- Ba1 C1 N2 (No. 166): r²SCAN energy above hull (E_hull) 10 meV per atom, energy of cohesion 5.74 eV/atom, theoretical density 3.60 g/cm^3 [experiment: Ba1 C1 N2 (orthorhombic, Pn21a or Pnma): density = 3.11 g/cm³ (single crystal, X-ray density, X-ray diffraction)]
- Bi1 S4 Tl2 Y1 (No. 10): r2SCAN+rVV10 energy above hull (E_hull) 0.0 meV per atom, energy of cohesion 4.11 eV/atom, theoretical density 6.59 g/cm^3, energy of formation including the spin-orbit interaction -1.037 eV/atom
- TiW3CN3 (P3m1): LDA DOS within ~0.2 eV of EF 0.443 states/eV per atom
- Fd-3m C(100) on P63mc GaN(11-20): r2SCAN+rVV10 shortest nearest-neighbor distance across the interface 1.28 Å
- ordered Ta0.5Nb0.5 (No. 25): MS1 average volume per atom 17.7 Å³/atom
- Ti2AlN(0001) on ThO2(111): r2SCAN+rVV10 (remark: this method failed a lab check: work of separation) work of separation 1.94 J m-2
- P1 S4 Y1 (No. 142), Zr substituting for Y, 8a site at (0, 0.25, 0.38): r2SCAN with HSE06 band edges ZPL (h⁺ capture at q = 0) 2.26 eV, Franck–Condon shift for hole capture at charge 0 0.54 eV, mean phonon energy ħω for hole capture at q = 0 23 meV, Huang–Rhys factor (lower bound) for hole capture in the 0 charge state 23.6, ΔEb (classical, nonradiative hole capture, q = 0) 1.35 eV, PL peak position for radiative hole capture by the 0 charge state 1.72 eV
- Fe4 Pd3 Rh2 (No. 164): r²SCAN Fe 3d contribution to N(EF) in states per eV per Fe atom 0.80, Rh 4d contribution to N(EF) in states per eV per Rh atom 0.48, Pd 4d contribution to N(EF) in states per eV per Pd atom 0.43
- CaY2ZrO6 (R3), (11-20) surface, ending in O over 2 O, from the bulk band edges: HSE06 E_vac − E_CBM 0.96 eV
- As1 Au1 Sr2 (No. 166): r²SCAN a-axis length 4.631 Å, length of lattice vector c 21.02 Å, theoretical density 5.706 g/cm^3, mean nearest-neighbour distance 3.147 Å
- Ir1 Ru1 V2 (No. 38): r²SCAN product of resistivity and electron mean free path along the least favourable axis 21.5 ×10⁻¹⁶ Ω m²
- Cu1 Hf1 Na1 Se3 (No. 62): r²SCAN average volume per atom 22.3 Å³/atom [experiment: volume = 22.00 Å³/atom (diffraction)]
- Al2 Ir3 Ti1 (No. 123): r²SCAN K0 250 GPa
- C8H12N2O6 (No. 14): HSE06 theoretical smallest direct band-gap energy Eg,dir 4.04 eV, theoretical band gap with SOC 4.04 eV
- Nd2(C2O4)3·6H2O (No. 2): r2SCAN+rVV10 stiffness matrix element C24 -3.8 GPa, stiffness matrix element C25 -2.1 GPa, stiffness matrix element C26 1.8 GPa, stiffness matrix element C34 19.1 GPa, stiffness matrix element C35 -8.0 GPa, stiffness matrix element C36 1.5 GPa
- Ba1 Te1 (No. 194), Te vacancy: r2SCAN+rVV10 with HSE06 band edges (remark: further charges may be stable) ZPL of the conduction-band-to-defect transition (initial charge state +2) 1.09 eV, lattice reorganization energy λ (e⁻ capture, initial q = +2) 0.38 eV, average phonon energy ⟨ħω⟩ for electron trapping at a defect of charge +2 12 meV, HR factor S, lower limit (e⁻ capture, charge state +2) 30.5, classical nonradiative multiphonon (NMP) barrier for electron capture in charge state +2 0.34 eV, luminescence band maximum for radiative capture of an electron by the defect with charge +2 0.71 eV
- Cr7 V3 W2 (No. 71): BEEF-vdW formation enthalpy -0.04 eV/atom
- Fe5 Ni1 O8 (No. 12): r2SCAN+U mean Ni Bader volume 8.5 Å³, mean Fe Bader volume 8.5 Å³, mean O Bader volume 12.1 Å³
- LaLuCu2O2Se2 (P4mm), +2% biaxial strain in the (100) plane, other dimensions held: PBEsol (remark: doubtful) total (electronic + ionic) dielectric constant 25.9
- EuF2 (Fm-3m): HSE06+D3 (remark: in its own antiferromagnetic order) net spin moment 0.00 μB per atom
- ordered In1.75Ga0.25O3 (No. 15): r²SCAN dominant Raman mode frequency 500 1/cm, area percentage of the strongest Raman peak 22, Raman scattering efficiency of the most intense mode 42 ×10⁻⁹ per cm per sr, differential Raman cross section per unit volume summed over all lines 190 ×10⁻⁹ per cm per sr, average electronic dielectric constant 4.30
- Cd1 Gd1 O7 Sb1 Ti1 (No. 74): r²SCAN magnitude of the Gd spin magnetic moment with spin-orbit coupling 6.82 μB
- Ag1 Au1 Mg2 (No. 123): r²SCAN N(EF) with SOC 0.28 per eV per atom
- C10H14N8O4S2 (No. 14), N vacancy, Wyckoff 4e, x = 0.04, y = 0.16, z = 0.6: r2SCAN+rVV10 with HSE06 band edges (remark: further charges may be stable) ε(+/0) − Ev 1.52 eV, Ec − ε(+/0) 3.47 eV, ε(0/-) − Ev 2.62 eV, Ec − ε(0/-) 2.36 eV